Simulation summary

Experimentally, Nb3Br8 (R-3m) has an optical gap of 0.37 eV (layer-dimerized low-temperature phase, single crystal, FTIR transmission spectroscopy). HSE06 hybrid DFT gives rhombohedral triniobium octabromide (Nb3Br8) (No. 166) a calculated energy band gap of 1.16 eV.
r2SCAN meta-GGA gives FeB-type hafnium monosilicide a calculated energy band gap of 0.00 eV.
HSE06 hybrid DFT gives monoclinic Au-Sn compound Au6Sn5 (No. 15) a calculated energy band gap of 0.00 eV.
HSE06 hybrid DFT gives monoclinic Bi2BrLaO4 (No. 14) a calculated energy band gap of 3.21 eV.
HSE06 hybrid DFT predicts that monoclinic CdMgSSe (No. 8) has a calculated energy band gap of 2.64 eV.
HSE06 hybrid DFT predicts that hexagonal lithium strontium copper arsenide LiSr2CuAs2 (No. 187) has a calculated energy band gap of 1.22 eV.
HSE06 hybrid DFT predicts that trigonal Br2Fe2I6Mn (No. 147) has a calculated energy band gap of 1.98 eV.
r2SCAN meta-GGA predicts that monoclinic barium platinum oxide BaPt2O5 (No. 15) has a calculated energy band gap of 1.65 eV.
In experiments on Ba5Ta4O15 (P-3m1), the band gap is 3.98 eV (powder, UV-vis diffuse reflectance). G0W0 from r2SCAN predicts that trigonal barium tantalum oxide Ba5Ta4O15 (No. 164) (using the r²SCAN-relaxed structure) has a calculated energy band gap of 5.09 eV.
HSE12s gives a film, in (0001) orientation, of Pt-Ag compound Pt3Ag2 (about 12 Å thick, with copper in place of the outermost platinum) a calculated energy band gap of 0.00 eV.
B3LYP gives orthorhombic cadmium mercury magnesium selenide CdHg3MgSe5 (No. 44) (at a pressure of 4.5 GPa) a calculated energy band gap of 1.13 eV.
r2SCAN+rVV10 gives orthorhombic sodium thallium tin chloride Na2TlSn2Cl7 (No. 44) a calculated energy band gap of 2.09 eV.
HSE06 hybrid DFT predicts that cubic rubidium calcium uranium oxide Rb4CaU3O12 (No. 229) has a calculated energy band gap of 3.94 eV.
TM gives cubic magnesium titanium oxide Mg6TiO8 (No. 225) a calculated energy band gap of 3.69 eV.
vdW-DF3-opt2 predicts that monoclinic ordered Ta0.25Nb0.75Te2 (No. 10) has a calculated energy band gap of 0.00 eV.
MS0 gives Sr3MgAg2 (P4/mmm) a calculated energy band gap of 0.00 eV.
r2SCAN meta-GGA predicts that trigonal CNTi3Zn (No. 164) has a calculated energy band gap of 0.00 eV.
In the lab, unstrained Ni3Sn (P63/mmc) shows a band gap of 0 eV (metallic, no gap). optB88-vdW predicts that L12 Ni3Sn (No. 221) (+1% biaxial (001) strain at constant perpendicular cell length) has a calculated energy band gap of 0.00 eV.
HSE06 hybrid DFT gives monoclinic cesium silver fluoride Cs5AgF (No. 15) a calculated energy band gap of 0.00 eV.
HSE06 hybrid DFT predicts that a film, in (001) orientation, of Co-Pt-Ni compound Co3PtNi2 (about 10 Å thick, with copper in place of the outermost cobalt) has a calculated energy band gap of 0.00 eV.
r2SCAN meta-GGA predicts that CrSnO4 (Cmmm) has a calculated energy band gap of 0.00 eV.
Experiment gives PbBr2 (Pnma) a band gap of 4.1 eV (8 K, two-photon excitation spectroscopy). revPBE+D3 gives cotunnite-type lead bromide (No. 62) a calculated energy band gap of 3.21 eV.
HISS gives orthorhombic francium bismuth antimonide Fr9Bi2Sb (No. 71) a calculated energy band gap of 0.31 eV.
HSE06 hybrid DFT predicts that monoclinic In3S2Se2 (No. 12) ((001) biaxial strain, ε = -3%) has a calculated energy band gap of 0.00 eV.
HSE06 hybrid DFT predicts that rhombohedral B2CaGeO6 (No. 148) has a calculated energy band gap of 6.70 eV.
r2SCAN meta-GGA gives TiSiSe (P4/nmm) a calculated energy band gap of 0.00 eV.
HSE06 hybrid DFT predicts that monoclinic F3O2Pt2 (No. 15) has a calculated energy band gap of 0.10 eV.
r2SCAN meta-GGA gives tetragonal sodium hexafluoroiridate(IV) (Na2IrF6) (No. 136) a calculated energy band gap of 0.49 eV.
HSE06 hybrid DFT gives monoclinic calcium nickel tantalum oxide Ca2NiTaO6 (No. 11) a calculated energy band gap of 0.30 eV.
HSE06 hybrid DFT gives cubic rubidium palladium hydride Rb2PdH6 (No. 225) ((001) biaxial strain, ε = +0.5%) a calculated energy band gap of 4.53 eV.
r2SCAN meta-GGA predicts that trigonal cesium calcium technetium oxide Cs3CaTc2O8 (No. 164) has a calculated energy band gap of 0.00 eV.
PBEsol+SOC predicts that tetragonal Ti-Co-Al compound Ti5Co3Al2 (No. 123) has a calculated energy band gap of 0.00 eV.